Calculated properties

At the DFT-PBEsol level, GaNi$_{6}$Hf (P4/mmm) shows a formation energy of -0.43 eV/atom.
According to G0W0 with spin-orbit coupling, GaMgAgSe$_{3}$ (C222$_{1}$) has a calculated band gap of 2.29 eV.
According to r2SCAN+rVV10, BiY$_{4}$As$_{2}$Te (P2/m) has an elastic constant (C11) of 134 GPa, an elastic constant (C12) of 35.8 GPa, an elastic constant (C13) of 50.5 GPa, an elastic constant (C22) of 134 GPa, an elastic constant (C23) of 51.5 GPa and an elastic constant (C33) of 120 GPa.
According to r2SCAN+rVV10, ZnCdTe$_{2}$ (I$\bar{4}$2d) has a bulk modulus of 47 GPa.
According to r2SCAN+rVV10, C15H13F2NO4 (P-1) has a mean Bader basin volume (C) of 8.5 Å³, a mean Bader basin volume (H) of 6.2 Å³, a mean Bader basin volume (O) of 15.3 Å³, a mean Bader basin volume (N) of 15.4 Å³ and a mean Bader basin volume (F) of 15.2 Å³.
According to r2SCAN+rVV10, Mn$_{3}$Rb$_{2}$S$_{4}$ (Ibam) has a bulk modulus of 32 GPa.
At the r2SCAN+U level, KFeB4O6F3 (P21/c) shows a nearest neighbours (B–O) of 1.37 Å, a nearest neighbours (B–F) of 1.44 Å, a nearest neighbours (Fe–O) of 2.11 Å and a nearest neighbours (K–F) of 2.72 Å.
At the DFT-r2SCAN level, Ru$_{2}$FeCr (P4/mmm) shows a reflectance (450 nm) of 68 %, a reflectance (550 nm) of 65 %, a reflectance (633 nm) of 64 % and a reflectance (650 nm) of 64 %.
At the DFT-r2SCAN level, ZnHgS$_{2}$ (Pmn2$_{1}$) shows an energy above hull of 31 meV/atom, a cohesive energy of 2.54 eV/atom, a density of 6.09 g/cm³ and a formation energy with spin-orbit coupling of -0.588 eV/atom.
At the DFT-PBEsol level, Zn$_{3}$CdMgO$_{5}$ (R3m) shows a lowest optical phonon at the zone centre (negative if imaginary) of 36.60 cm⁻¹.
According to DFT-r2SCAN, Zn$_{2}$HfMg (Cmcm) has a formation energy of -0.19 eV/atom.
At the r2SCAN+rVV10 level, the (110) face of AlSb (F$\bar{4}$3m) (AlSb termination above AlSb) shows a surface energy of 0.76 J/m2.
According to PET-OMat-S (machine-learned potential), CuNi$_{2}$Ru (P$\bar{6}$m2) has a lowest optical phonon at the zone centre (negative if imaginary) of 93.65 cm⁻¹.
At the vdW-DF-cx level, rock-salt SnTe shows an isotropic shear modulus of 30.2 GPa, an isotropic Young's modulus of 74.4 GPa, an isotropic Poisson's ratio of 0.232, an elastic constant C11 of 137 GPa, an elastic constant C12 of 0.8 GPa and an elastic constant C13 of 0.8 GPa. Experimentally, SnTe (Fm-3m) has a shear modulus of 20.8 GPa (isotropic average of measured elastic constants), a Young's modulus of 51.2 GPa (ultrasonic pulse echo), a Poisson's ratio of 0.3 (ultrasonic pulse echo), a C11 of 112.5 GPa (298 K) and a C12 of 2.1 GPa (cubic, 293 K).
At the DFT-r2SCAN level, PtNi$_{6}$Sb (Fm$\bar{3}$m) shows a colour CIELAB (L*) of 84, a colour CIELAB (a*) of -1, a colour CIELAB (b*) of 7 and a colour CIELAB (C*) of 7.
At the DFT-r2SCAN level, AlScCa (P6$_{3}$/mmc) shows a resistivity times mean free path along worst axis of 69.3 ×10⁻¹⁶ Ω m².
At the r2SCAN+U level, BaNiAtO6 (C2) shows a site moments (Ni) of 0.99 μB.
At the DFT (LDA) level, Y$_{4}$S$_{4}$TeSe (C2/m) (remark: doubtful: it includes the strain energy of another functional's geometry) shows a formation energy of -2.02 eV/atom.
At the DFT-r2SCAN level, AlTh$_{2}$H$_{4}$ (I4/mcm) shows a volume of 13.6 Å³/atom.
At the DFT-r2SCAN level, Zn$_{3}$Ta$_{4}$Zr$_{2}$C$_{3}$ (C2/c) shows a nearest neighbours (Ta–C) of 2.14 Å, a nearest neighbours (Zr–C) of 2.33 Å and a nearest neighbours (Zn–Zn) of 2.74 Å.
At the DFT-HSE06 level, LiGdC$_{2}$O$_{6}$ (C2/c) shows a calculated band gap of 6.66 eV.
According to r2SCAN with HSE06 band edges, an O monovacancy in GaScMgO$_{4}$ (Imma) (8h site at (0, 0.01, 0.25), under the most favorable growth conditions for the defect) (remark: further charges may be stable) has a formation energy with Fermi level in mid gap of 0.95 eV.
According to DFT-r2SCAN, Ga$_{2}$ZnMgLa (I$\bar{4}$m2) has a nearest neighbours (Ga–Ga) of 2.49 Å, a nearest neighbours (Mg–Ga) of 2.67 Å, a nearest neighbours (Zn–Ga) of 2.67 Å and a nearest neighbours (La–Ga) of 3.31 Å.
According to r2SCAN+U+rVV10, PbCdMnCl6 (P-31c) has a mean Bader charge (Pb) of 1.38 e, a mean Bader charge (Cd) of 1.23 e, a mean Bader charge (Mn) of 1.47 e and a mean Bader charge (Cl) of -0.68 e.